r2SCAN+rVV10 run on LuTlTe2 (space group R-3m) (remark: without LO-TO splitting) finished: highest optical phonon frequency at Γ = 141 cm^-1
r2SCAN+rVV10 run on Cs4Au6S5 (space group P31m) (remark: without LO-TO splitting) finished: highest optical phonon frequency at Γ = 353 cm^-1
DFT-r2SCAN run on InAu4Ag4 (space group I4/mmm) (remark: without LO-TO splitting) finished: highest optical phonon frequency at Γ = 141 cm^-1
r2SCAN+U+rVV10 run on MnOHCl (space group Pnma) (remark: without LO-TO splitting) finished: highest optical phonon frequency at Γ = 3740 cm^-1
DFT-PBEsol run on Al9Nb2Mo (space group Fmmm) (remark: without LO-TO splitting) finished: highest optical phonon frequency at Γ = 394 cm^-1
DFT-r2SCAN run on Cd4OS3 (space group Pmn21) (remark: without LO-TO splitting) finished: highest optical phonon frequency at Γ = 409 cm^-1
MACE-MPA-0 (machine-learned potential) run on PtCaBa (space group P4/nmm) (remark: without LO-TO splitting) finished: highest optical phonon frequency at Γ = 220 cm^-1
PET-OMAD-S (machine-learned potential) run on In4PSb3 (space group R3m), lattice fixed to that of Ga4PSb3 (remark: without LO-TO splitting) finished: highest optical phonon frequency at Γ = 362 cm^-1
rVV10 run on W2Se3Te (space group P3m1), biaxially strained by -3% in the (0001) plane (remark: without LO-TO splitting) finished: highest optical phonon frequency at Γ = 292 cm^-1
rVV10 run on SeOF2 (space group P21/m) (remark: without LO-TO splitting) finished: highest optical phonon frequency at Γ = 963 cm^-1
DFT-r2SCAN run on Ba2ScVO6 (space group Fm-3m) (remark: without LO-TO splitting) finished: highest optical phonon frequency at Γ = 755 cm^-1
DFT-r2SCAN run on AlIn6P6Sb (space group R3m) (remark: without LO-TO splitting) finished: highest optical phonon frequency at Γ = 434 cm^-1
DFT-PBEsol run on SnCd4GeO8 (space group C2/m), +1.5% biaxial strain in (010), no Poisson relaxation (remark: without LO-TO splitting) finished: highest optical phonon frequency at Γ = 589 cm^-1
HISS+SOC run on AlPd2Ta (space group P4/mmm), biaxially strained by +2% in the (001) plane (remark: without LO-TO splitting) finished: highest optical phonon frequency at Γ = 282 cm^-1
PET-OMat-S (machine-learned potential) run on SnHgS2 (space group R-3m) (remark: without LO-TO splitting) finished: highest optical phonon frequency at Γ = 191 cm^-1
PET-OMAD-S (machine-learned potential) run on Sn2Pb2S3Te (space group P-1) (remark: without LO-TO splitting) finished: highest optical phonon frequency at Γ = 193 cm^-1
DFT-HSE06 run on AlBN2 (space group R3m) (remark: without LO-TO splitting) finished: highest optical phonon frequency at Γ = 1049 cm^-1
PET-OMAD-S (machine-learned potential) run on VWTiC3 (space group P3m1), biaxially strained by +1% in the (10-10) plane (remark: without LO-TO splitting) finished: highest optical phonon frequency at Γ = 683 cm^-1
PET-OMAD-S (machine-learned potential) run on Ir3W (space group Pm-3m) (remark: without LO-TO splitting) finished: highest optical phonon frequency at Γ = 159 cm^-1
PET-OMAD-S (machine-learned potential) run on Rh3Ru5 (space group I-4m2) (remark: without LO-TO splitting) finished: highest optical phonon frequency at Γ = 235 cm^-1
DFT-r2SCAN run on KSe (space group P-6m2) (remark: without LO-TO splitting) finished: highest optical phonon frequency at Γ = 245 cm^-1
DFT-HSE06 run on Mg2YFe2 (space group I4/mmm) (remark: doubtful: the run may have ended in a false, metastable or unconverged electronic or spin state; without LO-TO splitting) finished: highest optical phonon frequency at Γ = 298 cm^-1
DFT-PBEsol run on Ir3V (space group Pm-3m), uniaxial strain ε = +3% along [001] (remark: without LO-TO splitting) finished: highest optical phonon frequency at Γ = 185 cm^-1
r2SCAN+U+rVV10 run on CrF4 (space group C2/c) (remark: without LO-TO splitting) finished: highest optical phonon frequency at Γ = 822 cm^-1
DFT (LDA) run on MoSe2 (space group R-3m) (remark: without LO-TO splitting) finished: highest optical phonon frequency at Γ = 304 cm^-1; vs experiment: MoSe2 (monolayer, P63/mmc): highest zone-centre phonon = 355.1 cm⁻¹ (monolayer, 4 K, near-resonant Raman)
DFT-r2SCAN run on Mo2NbTa3 (space group P4/mmm) (remark: without LO-TO splitting) finished: highest optical phonon frequency at Γ = 224 cm^-1
PET-OMat-S (machine-learned potential) run on CoZr3Hf3Sb2 (space group P-62m) (remark: without LO-TO splitting) finished: highest optical phonon frequency at Γ = 200 cm^-1
DFT (LDA) run on Sb2Se2Te (space group R-3m), uniaxial strain ε = -2% along [11-20] (remark: without LO-TO splitting) finished: highest optical phonon frequency at Γ = 194 cm^-1
MACE-MPA-0 (machine-learned potential) run on ReTa4 (space group R-3m) (remark: without LO-TO splitting) finished: highest optical phonon frequency at Γ = 174 cm^-1
DFT-r2SCAN run on Pb3GeO5 (space group P21) (remark: without LO-TO splitting) finished: highest optical phonon frequency at Γ = 759 cm^-1
DFT-r2SCAN run on ZnSiN2 (space group I-42d) (remark: without LO-TO splitting) finished: highest optical phonon frequency at Γ = 894 cm^-1
DFT-HSE06 run on Nb3Rh (space group Pm-3n), -0.75% biaxial strain in the (001) plane (remark: without LO-TO splitting) finished: highest optical phonon frequency at Γ = 333 cm^-1